Calculated properties

ordered YSe0.25S0.75 (space group Pm-3m, cubic) | PET-OMAD-S (machine-learned potential) | directionally averaged linear coefficient of thermal expansion (CTE) at 300 K 9.835 10⁻⁶/K | Grüneisen coefficient at a temperature of 300 K 1.504 | constant-pressure heat capacity (Cp) at 300 K 46.86 J/(mol K) | entropy at 298.15 K 62.36 J/(mol K)
rock-salt TaC, at 5 GPa | DFT-LDA | directionally averaged linear coefficient of thermal expansion (CTE) at 300 K 4.760 10⁻⁶/K | Grüneisen coefficient at a temperature of 300 K 1.920 | constant-pressure heat capacity (Cp) at 300 K 36.70 J/(mol K) | entropy at 298.15 K 40.26 J/(mol K); vs expt.: TaC (B1 (NaCl), Fm-3m) at ambient pressure: linear thermal expansion coefficient 6.3 10⁻⁶/K (MC_x); TaC (B1, Fm-3m) at ambient pressure: heat capacity 36.85 J/(mol K) (300 K, stoichiometric TaC1.00); TaC (Fm-3m) at ambient pressure: standard entropy 42.218 J/(mol K) (298 K)
B1 YSe | DFT (PBEsol) | directionally averaged linear coefficient of thermal expansion (CTE) at 300 K 12.45 10⁻⁶/K | Grüneisen coefficient at a temperature of 300 K 1.874 | constant-pressure heat capacity (Cp) at 300 K 49.46 J/(mol K) | entropy at 298.15 K 75.46 J/(mol K)
LaAgSb2 (space group P4/nmm, tetragonal), at 2 GPa | DFT (PBEsol) | wavenumber of the lowest-lying optical phonon at the Brillouin zone centre (negative if imaginary) 57.36 cm⁻¹ | directionally averaged linear coefficient of thermal expansion (CTE) at 300 K 12.01 10⁻⁶/K | Grüneisen coefficient at a temperature of 300 K 1.703 | constant-pressure heat capacity (Cp) at 300 K 99.84 J/(mol K) | entropy at 298.15 K 171.96 J/(mol K); vs expt.: LaAgSb2 (P4/nmm) at ambient pressure: linear thermal expansion coefficient 15 10⁻⁶/K (single crystal, 300 K, capacitive dilatometry of Bud'ko et al.)
AlB2-type HfB2 | PET-OMAD-S (machine-learned potential) | entropy at 298.15 K 46.02 J/(mol K); vs expt.: standard entropy 10.2 cal/(mol K) (298 K)
FeHF4 (space group Imma, orthorhombic) | harmonic phonons (r²SCAN+U, with PBEsol+U's Born charges) | high-to-low edge ratio of the lowest vibrational band gap in r2SCAN with a Hubbard U correction (1 if no gap exists) 5.38 | zero-point energy (r2SCAN+U) 90.5 meV atom⁻¹ | vibrational entropy at 298 K (r2SCAN+U) 127.2 J/(mol K) | vibrational heat capacity Cv at 298 K from r2SCAN+U harmonic phonons 117.6 J/(mol K)
La2Ni2I (space group P21/m, monoclinic) | r²SCAN+rVV10, harmonic | upper edge divided by lower edge of the lowest-frequency gap in the r2SCAN phonon spectrum (set to 1 without a gap) 1 | r2SCAN-calculated energy of zero-point motion 19.8 meV atom⁻¹ | vib. entropy (298 K, r2SCAN) 222.5 J/(mol K)
MgIr2Al (space group Fm-3m, cubic), element: Ir | PBEsol, harmonic | PBEsol first phonon gap edge ratio (upper/lower, 1 if gapless) 1.92 | ZPE (PBEsol) 41.9 meV atom⁻¹ | PBEsol vibrational entropy S_vib at 298 K 111.6 J/(mol K) | vibrational heat capacity at 298 K from PBEsol harmonic phonon calculations 88.8 J/(mol K) | PBEsol iridium phonon band center 127 cm⁻¹ | one-dimensional root mean square displacement of iridium atoms at 298 K (PBEsol) 0.058 Å
Li2CrO3 (space group C2/m, monoclinic) | harmonic phonons (r²SCAN+U, with PBEsol+U's Born charges) | high-to-low edge ratio of the lowest vibrational band gap in r2SCAN with a Hubbard U correction (1 if no gap exists) 1 | zero-point energy (r2SCAN+U) 74.9 meV atom⁻¹ | vibrational entropy at 298 K (r2SCAN+U) 85.2 J/(mol K) | vibrational heat capacity Cv at 298 K from r2SCAN+U harmonic phonons 109.2 J/(mol K)
YCd2 (space group P6/mmm) | a learned potential, quasi-harmonic to first order, at constant pressure, on a structure that the potential relaxed and DFT didn't | molar heat capacity Cp at 300 K using a machine-learning force field 74.7 J/(mol K)
cubic ZrN | DFT (PBEsol) | directionally averaged linear coefficient of thermal expansion (CTE) at 300 K 6.084 10⁻⁶/K | Grüneisen coefficient at a temperature of 300 K 1.775 | constant-pressure heat capacity (Cp) at 300 K 39.92 J/(mol K) | entropy at 298.15 K 37.32 J/(mol K); vs expt.: linear thermal expansion coefficient 7.2 10⁻⁶/K (B1 (NaCl)), heat capacity 39.6 J/(mol K) (rock salt), standard entropy 9.29 cal/(mol K) (298 K, S298 - S0, without zero-point entropy)
Li4SiO4 (space group Cm, monoclinic) | r²SCAN, harmonic, at constant volume | r2SCAN harmonic phonon heat capacity at 298 K 148.5 J/(mol K); vs expt.: Li4SiO4 (P21/m): heat capacity 35.045 cal/(mol K) (298 K)
Li2Hf3O7 (space group P63, hexagonal) | r²SCAN, harmonic, at constant volume | r2SCAN harmonic phonon heat capacity at 298 K 226 J/(mol K)
KAlSi2O6 (space group P21, monoclinic) | PBEsol, harmonic, at constant volume | vibrational heat capacity at 298 K from PBEsol harmonic phonon calculations 165 J/(mol K); vs expt.: KAlSi2O6 (leucite, I41/a): heat capacity 164.1 J/(mol K) (298 K)
LiLuO2 (space group Pnma, orthorhombic), element: Li | r²SCAN, harmonic, at constant volume | r2SCAN harmonic phonon heat capacity at 298 K 77.6 J/(mol K)
Ba2NiWO6 (space group Fm-3m, cubic) | harmonic phonons (r²SCAN+U, with PBE+U's Born charges) | average phonon frequency (r2SCAN+U) 313 cm⁻¹ | maximum phonon frequency (r2SCAN+U) 814 cm⁻¹ | zero-point energy (r2SCAN+U) 58.1 meV atom⁻¹ | vibrational heat capacity Cv at 298 K from r2SCAN+U harmonic phonons 201 J/(mol K)
TiAl3 (space group Cmmm, orthorhombic) | DFT (PBEsol) | wavenumber of the lowest-lying optical phonon at the Brillouin zone centre (negative if imaginary) 103.0 cm⁻¹ | directionally averaged linear coefficient of thermal expansion (CTE) at 300 K 12.00 10⁻⁶/K | Grüneisen coefficient at a temperature of 300 K 1.594 | constant-pressure heat capacity (Cp) at 300 K 92.28 J/(mol K) | entropy at 298.15 K 98.72 J/(mol K); vs expt.: TiAl3 (I4/mmm): linear thermal expansion coefficient 13.5 10⁻⁶/K; TiAl3 (I4/mmm): heat capacity 98.38 J/(mol K) (298 K), standard entropy 92.4 J/(mol K) (powder, 298.15 K, adiabatic calorimetry)
NiCoMn2O6 (space group R3, rhombohedral) | PBEsol, harmonic | PBEsol first phonon gap edge ratio (upper/lower, 1 if gapless) 1.02 | ZPE (PBEsol) 71.4 meV atom⁻¹ | PBEsol vibrational entropy S_vib at 298 K 159 J/(mol K) | vibrational heat capacity at 298 K from PBEsol harmonic phonon calculations 186 J/(mol K)
BaAlGeH (space group P3m1, trigonal) | DFT (PBEsol) | wavenumber of the lowest-lying optical phonon at the Brillouin zone centre (negative if imaginary) 106.6 cm⁻¹ | directionally averaged linear coefficient of thermal expansion (CTE) at 300 K 12.54 10⁻⁶/K | linear thermal expansivity normal to the c-axis at 300 K 8.613 10⁻⁶/K | linear thermal expansivity along c at 300 K 20.38 10⁻⁶/K | Grüneisen coefficient at a temperature of 300 K 1.181 | constant-pressure heat capacity (Cp) at 300 K 76.56 J/(mol K)
BaCd2P2 (space group P-3m1) | PET-OMAD-S (machine-learned potential) | wavenumber of the lowest-lying optical phonon at the Brillouin zone centre (negative if imaginary) 67.19 cm⁻¹ | directionally averaged linear coefficient of thermal expansion (CTE) at 300 K 12.38 10⁻⁶/K | linear thermal expansivity normal to the c-axis at 300 K 16.55 10⁻⁶/K | linear thermal expansivity along c at 300 K 4.054 10⁻⁶/K | Grüneisen coefficient at a temperature of 300 K 1.272 | constant-pressure heat capacity (Cp) at 300 K 120.00 J/(mol K)
NaScTe2 (space group R-3m) | r²SCAN+rVV10, harmonic, at constant volume | r2SCAN harmonic phonon heat capacity at 298 K 96.4 J/(mol K)
TlF3 (space group Pnma, orthorhombic) | PET-OMAD, quasi-harmonic to first order, at constant pressure (on a structure that the potential relaxed and DFT didn't) | molar heat capacity Cp at 300 K using a machine-learning force field 92.0 J/(mol K)
Mg2Si (space group Fm-3m, cubic) | PET-OMAD-S (machine-learned potential) | directionally averaged linear coefficient of thermal expansion (CTE) at 300 K 13.37 10⁻⁶/K | Grüneisen coefficient at a temperature of 300 K 1.178 | constant-pressure heat capacity (Cp) at 300 K 68.55 J/(mol K) | entropy at 298.15 K 77.19 J/(mol K); vs expt.: linear thermal expansion coefficient 11.5 10⁻⁶/K (300 K), Grüneisen parameter 1.17 (polycrystal, 295 K, macroscopic value from thermal expansion and calorimetry), heat capacity 67.9 J/(mol K) (298 K), standard entropy 18 cal/(mol K) (298 K)
ordered Cd0.5Zn0.5S0.5Se0.5 (space group R3m, rhombohedral) | DFT (PBEsol) | wavenumber of the lowest-lying optical phonon at the Brillouin zone centre (negative if imaginary) 44.77 cm⁻¹ | directionally averaged linear coefficient of thermal expansion (CTE) at 300 K 6.279 10⁻⁶/K | Grüneisen coefficient at a temperature of 300 K 0.685 | constant-pressure heat capacity (Cp) at 300 K 47.14 J/(mol K) | entropy at 298.15 K 73.44 J/(mol K)
In4P3As (space group I-42m) | DFT (PBEsol) | wavenumber of the lowest-lying optical phonon at the Brillouin zone centre (negative if imaginary) 58.60 cm⁻¹ | directionally averaged linear coefficient of thermal expansion (CTE) at 300 K 4.195 10⁻⁶/K | Grüneisen coefficient at a temperature of 300 K 0.548 | constant-pressure heat capacity (Cp) at 300 K 183.76 J/(mol K) | entropy at 298.15 K 273.60 J/(mol K)
VPd2 (space group Immm, orthorhombic) | DFT (PBEsol) | wavenumber of the lowest-lying optical phonon at the Brillouin zone centre (negative if imaginary) 141.0 cm⁻¹ | directionally averaged linear coefficient of thermal expansion (CTE) at 300 K 9.453 10⁻⁶/K | Grüneisen coefficient at a temperature of 300 K 2.187 | constant-pressure heat capacity (Cp) at 300 K 73.44 J/(mol K) | entropy at 298.15 K 95.88 J/(mol K)
NaAlSi (space group P4/nmm, tetragonal), at 4 GPa | PET-OMAD-S (machine-learned potential) | wavenumber of the lowest-lying optical phonon at the Brillouin zone centre (negative if imaginary) 138.1 cm⁻¹ | directionally averaged linear coefficient of thermal expansion (CTE) at 300 K 16.13 10⁻⁶/K | linear thermal expansivity normal to the c-axis at 300 K 14.49 10⁻⁶/K | linear thermal expansivity along c at 300 K 19.42 10⁻⁶/K | Grüneisen coefficient at a temperature of 300 K 1.389 | constant-pressure heat capacity (Cp) at 300 K 68.07 J/(mol K)
NaNi2O4 (space group C2/m, monoclinic), double counting: following, kelvin: 600 | PBEsol+DMFT at 600 K | magnetic-ion share of the DMFT DOS at the gap edge where that share is smaller (0 if gapless or if a wide band sets the gap) 0.0 % | electronic heat capacity coefficient by DMFT 42.0 mJ/(mol K²)
B20 RuSi | PET-OMAD-S (machine-learned potential) | wavenumber of the lowest-lying optical phonon at the Brillouin zone centre (negative if imaginary) 136.1 cm⁻¹ | directionally averaged linear coefficient of thermal expansion (CTE) at 300 K 5.527 10⁻⁶/K | Grüneisen coefficient at a temperature of 300 K 1.186 | constant-pressure heat capacity (Cp) at 300 K 43.86 J/(mol K) | entropy at 298.15 K 48.24 J/(mol K)
CuAu-ordered In0.5Ga0.5P (space group P-4m2, tetragonal) | PET-OMAD-S (machine-learned potential) | directionally averaged linear coefficient of thermal expansion (CTE) at 300 K 4.695 10⁻⁶/K | Grüneisen coefficient at a temperature of 300 K 0.609 | constant-pressure heat capacity (Cp) at 300 K 44.84 J/(mol K) | entropy at 298.15 K 60.30 J/(mol K)
CsTi2O3F3 (space group F-43m, cubic), temperature: 300 | self-consistent phonons (a learned potential corrected by r²SCAN, on DFT's structure as the potential relaxed it when warm) | vibrational free energy at 300 K from SCPH with an r2SCAN-corrected potential 21.8 meV atom⁻¹ | S_vib (300 K, SCPH, r2SCAN-corrected MLIP) 213.3 J/(mol K) | onset temperature of phonon stability (SCPH, ML potential corrected to r²SCAN) 0.0 K
LiTlI2 (space group I4/mcm), element: Tl | PBEsol, harmonic | PBEsol first phonon gap edge ratio (upper/lower, 1 if gapless) 2.65 | ZPE (PBEsol) 19.0 meV atom⁻¹ | PBEsol vibrational entropy S_vib at 298 K 209.2 J/(mol K) | vibrational heat capacity at 298 K from PBEsol harmonic phonon calculations 96.4 J/(mol K) | PBEsol thallium phonon band center 35 cm⁻¹ | one-dimensional root mean square displacement of thallium atoms at 298 K (PBEsol) 0.215 Å